Calculated properties

HSE06+SOC gives holes in Sr3B2S6 in C2/c a S at carrier concentration 1e+18 cm⁻³ and T = 300 K of 638 μV K⁻¹, a S at carrier concentration 1e+19 cm⁻³ and T = 300 K of 440 μV K⁻¹, a S at carrier concentration 1e+20 cm⁻³ and T = 300 K of 242 μV K⁻¹ and a S at carrier concentration 1e+21 cm⁻³ and T = 300 K of 54 μV K⁻¹.

r2SCAN+U predicts that Mg30SnVO32 in No. 123 has a magnetic moment of 0.05 μB per atom.

hybrid DFT (HSE06) gives SnHg2ZnS4 in No. 121 a lowest zone-center optical phonon frequency (negative if imaginary) of 26.20 cm⁻¹.

In the lab, Pt7Cu (Fm-3m) shows a volume of 14.77 Å³/atom (diffraction). DFT (r2SCAN) predicts that Pt7Cu in No. 225 has a mean atomic volume of 14.9 Å³ per atom.

r2SCAN shifted to the HSE06 gap predicts that CsBiSiO4 in No. 11 has a refractive index for 589 nm light polarised parallel to the c-axis of 1.81, a n_b(589 nm) of 1.83 and a refractive index at 589 nm normal to the bc plane of 1.88.

DFT (r2SCAN) gives Th2FeB10 (010) in No. 55 (outermost layer B, subsurface B and Th) a surface energy σ of 2.79 J m-2.

DFT (r2SCAN) gives the As 3d core level of MgGeAs2 in I-42d (reference: arsenic, in space group 166) a core-level-to-VBM binding energy difference of 40.16 eV, a ΔBE of -1.54 eV, a core-level shift in the initial-state approximation of -1.87 eV and a screening contribution to ΔE_B of 0.33 eV.

r2SCAN+U+rVV10 predicts that KTl3Co2Cl8 in No. 164 has an E_hull of 78 meV atom⁻¹, a calculated density of 4.22 g cm⁻³ and a formation energy with SOC of -1.167 eV per atom.

r2SCAN+rVV10 predicts that CuCr(NH3)4O4 in No. 15 has an electron density-of-states effective mass of 18 mₑ, an effective conduction band density of states (300 K) of 1.9e+21 per cm³, a separation between the lowest conduction band and the next one of the same spin of 0.00 eV, an effective mass of a hole (m*_h) of 47 mₑ, a density of states effective mass of holes of 19 mₑ and an effective density of states in the valence band at 300 K of 2.1e+21 per cm³.

r2SCAN+rVV10 predicts that CoSn3F3 in Pm-3m has a magnetic moment of 0.00 μB per atom.

DFT (r2SCAN) gives Fe2MnGa in No. 71 a second-order elastic constant C44 of 32.6 GPa and a second-order elastic constant C55 of 82.1 GPa.

r2SCAN+rVV10 predicts that a SnTe(110)/DyCl3(001) junction has a work of interfacial separation of 0.169 J m-2, a minimum interfacial distance of 3.37 angstrom and an interface dipole potential of 0.0746 eV.

DFT (r2SCAN) predicts that PtNi3 in R-3m has a mean atomic volume of 11.9 Å³ per atom.

DFT (r2SCAN) predicts that SnTaNbO6 in P-31c has a principal component of the electric field gradient at the tin site of -1.90 ×10²¹ V/m², an asymmetry parameter of the electric field gradient at Sn of 0.00, a principal component of the electric field gradient at the tantalum site of 4.07 ×10²¹ V/m², an asymmetry parameter of the electric field gradient at Ta of 0.00, a Ta quadrupolar coupling constant C_Q (absolute value) of 312 MHz and a highest Ta NQR frequency of 66.9 MHz.

r2SCAN+U gives LiCeO2 in No. 14 a second-order elastic constant C11 of 208 GPa, a second-order elastic constant C12 of 87.9 GPa, a second-order elastic constant C13 of 47.8 GPa, a second-order elastic constant C22 of 235 GPa, a second-order elastic constant C23 of 80.3 GPa and a second-order elastic constant C33 of 150 GPa.

DFT (r2SCAN) gives Ni4PdIn in No. 216 a Fermi-level DOS projected onto Ni 3d orbitals (per eV per Ni atom) of 0.84, a Fermi-level DOS projected onto Pd 4d orbitals (per eV per Pd atom) of 0.32, a Fermi-level DOS projected onto In 5s orbitals (per eV per In atom) of 0.076 and a Fermi-level DOS projected onto In 5p orbitals (per eV per In atom) of 0.20.

DFT (r2SCAN) predicts that Ba3CaTc2O9 in No. 164 has an electron occupation of the 5p subshell per barium atom of 5.9, an occupied Ba 5p band centre relative to the VBM of -12.15 eV, an electron occupation of the 4d subshell per technetium atom of 4.6, an occupied Tc 4d band centre relative to the VBM of -4.47 eV, an electron occupation of the 2p subshell per oxygen atom of 5.0 and an occupied O 2p band centre relative to the VBM of -3.59 eV.

DFT (r2SCAN) gives CePa4O10 in No. 139 a ⟨V_Bader⟩(Ce) of 16.6 Å3, a ⟨V_Bader⟩(Pa) of 16.0 Å3 and a ⟨V_Bader⟩(O) of 12.3 Å3.

HSE06+BSE gives LaCO3F in No. 189 (+2.4% shear, axes [0001] and [11-20]) (remark: doubtful) a lowest direct exciton binding energy of 1.604 eV, a photon energy of the first optically allowed exciton resonance of 5.548 eV and a n at 589 nm including e–h interaction of 1.783.

As measured, MnS (α, Fm-3m) has an ordered moment of 5 μB (for Mn, 4.2 K). DFT (PBEsol) predicts that MnS in No. 194 (remark: not the ground state) has a C12 of 95.86 GPa, a C13 of 104.9 GPa, a C33 of 277.4 GPa, a C44 of 117.3 GPa, a maximum local spin moment of 1.886 μ_B and a Hill-averaged Poisson ratio of 0.255.

r2SCAN+rVV10 gives C22H24CdCl2N8O2S2 in No. 2 a ⟨q_Bader⟩(Cl) of -0.71 e.

hybrid DFT (HSE06) gives MnNbF6 (011) in No. 2 (outermost layer half a layer of F, subsurface 2 F and MnNb, from the bulk band edges) a surface ionization potential (IP) of 6.28 eV.

Measurements on BaSi2 (P-3m1) find a volume of 25.20 Å³/atom (diffraction). DFT (PBEsol) predicts that EuGe2-type BaSi2 has a mean atomic volume of 24.6 Å³ per atom.

DFT (r2SCAN) gives Ca2Mg6Zn3 in No. 189 a plasma energy of 5.09 eV, a √⟨v_F²⟩ of 6.34 ×10⁵ m/s, a ρ_0 × λ of 13.2 ×10⁻¹⁶ Ω m², a minimum plasma frequency of 4.26 eV, a largest intraband plasma frequency of 6.43 eV and a ρ × λ (best axis) of 9.29 ×10⁻¹⁶ Ω m².

r2SCAN shifted to the HSE06 gap gives Cs2Li2TiO4 in No. 2 a real part of the refractive index at 589 nm with the electric field 30° off the b axis of 1.79, a RI at 589 nm (vibration direction 29° from a) of 1.82 and a n at 589 nm along the indicatrix axis 29° from the crystallographic c axis of 1.84.

optB88-vdW gives Rb4AuBr2Cl in No. 10 a calculated smallest valence-to-conduction band gap at the same k-point of 3.504 eV.

DFT (r2SCAN) gives RbLiP2O6 in No. 43 an electron effective mass along [001] of 0.53 mₑ, an electron m* (∥ a) of 0.54 mₑ and a m_e* along b of 0.54 mₑ.

DFT (r2SCAN) predicts that Pd13Te3 in No. 227 has an unscreened Drude ħω_p of 3.68 eV, a −ε_1/ε_2 at 633 nm of 0.37, a solar absorptance α_s (opaque) of 38 %, a visible light transmittance of a 10 nm film of 32 % and an absorptive part ε_2 of the interband dielectric function averaged from 800 to 2500 nm of 41.

DFT (r2SCAN) predicts that half-Heusler LuNiSb (remark: without LO-TO splitting) has a top zone-centre optical mode of 190 cm⁻¹.

r2SCAN+U predicts that La4FeGa3O12 in P-1 has an electron band mass of 30.00 mₑ.

MACE-MPA-0 (machine-learned potential) predicts that Y2Lu2S3O4 in No. 38 has a VRH shear modulus G of 36.53 GPa, a Young's modulus E in the Hill approximation of 96.82 GPa, a highest Gamma-point phonon wavenumber of the calculated cell of 512.5 cm⁻¹, an alloy formation enthalpy from the Amm2 parent compounds Y4S3O4 and Lu4S3O4 of -5.491 meV atom⁻¹, a Hill-averaged Poisson ratio of 0.325 and a longitudinal wave speed c_L in a polycrystal of 4.768 km s⁻¹.

r2SCAN+U gives Ni3TeO6 in No. 146 a second-order elastic constant C15 of 0.3 GPa.